formula, space group, functional, remark, Pugh's ductility index (B/G), v_l [km s⁻¹], speed of sound (transverse waves) [km s⁻¹], average sound velocity [km s⁻¹], T_Debye [K], amorphous limit of the lattice thermal conductivity [W m-1 K-1], measured
NbNiO4, No. 13, r2SCAN+U, -, 2.84, 6.76, 3.31, 3.72, 508, 1.6, -
Zr2MoNi, P4/mmm, r²SCAN, "metallic, and in good metals electrons carry most of the heat", 3.37, 5.05, 2.33, 2.62, 301, 0.80, -
BaGe4O9, No. 150, r²SCAN, -, 2.02, 5.68, 3.10, 3.46, 435, 1.2, -
BiLa3O4Br4, No. 25, r2SCAN+rVV10, -, 1.61, 3.78, 2.20, 2.44, 263, 0.60, -
Sn5CoLa, No. 123, r²SCAN, "metallic, and in good metals electrons carry most of the heat", 2.04, 3.67, 2.00, 2.23, 229, 0.51, -
GeSi15, P-1, r²SCAN, -, 1.40, 8.58, 5.19, 5.74, 626, 1.4, -
Ca7Sr5, No. 25, r²SCAN, "metallic, and in good metals electrons carry most of the heat", 2.15, 3.39, 1.82, 2.03, 166, 0.29, -
Ta3CrCa3N8, No. 166, r²SCAN, -, 1.39, 7.02, 4.25, 4.70, 604, 1.6, -
CrZn2N3, No. 36, r²SCAN, -, 2.56, 6.89, 3.49, 3.91, 519, 1.5, -
Al9Cu2Sr3, No. 71, r²SCAN, "metallic, and in good metals electrons carry most of the heat", 1.37, 5.68, 3.46, 3.82, 414, 0.93, -
tetragonal FeS, -, r2SCAN+rVV10, -, 1.49, 3.96, 2.36, 2.61, 294, 0.69, "Debye temperature = 253.7 K (single crystal, calorimetric, T^3 term of heat capacity)"
YPt2Ge2, P4/nmm, r²SCAN, "metallic, and in good metals electrons carry most of the heat", 6.94, 3.90, 1.35, 1.54, 174, 0.53, -
InCuZr, No. 216, r²SCAN, -, 1.72, 5.09, 2.91, 3.24, 356, 0.83, -
ZnGa2Se2S2, P1, r²SCAN, -, 1.61, 4.41, 2.57, 2.85, 300, 0.66, -
Ag3BiCd2O6, C2/m, r²SCAN, -, 4.85, 4.17, 1.68, 1.90, 226, 0.67, -
ZnGdSbO, No. 129, r²SCAN, -, 2.33, 3.87, 2.02, 2.26, 249, 0.60, -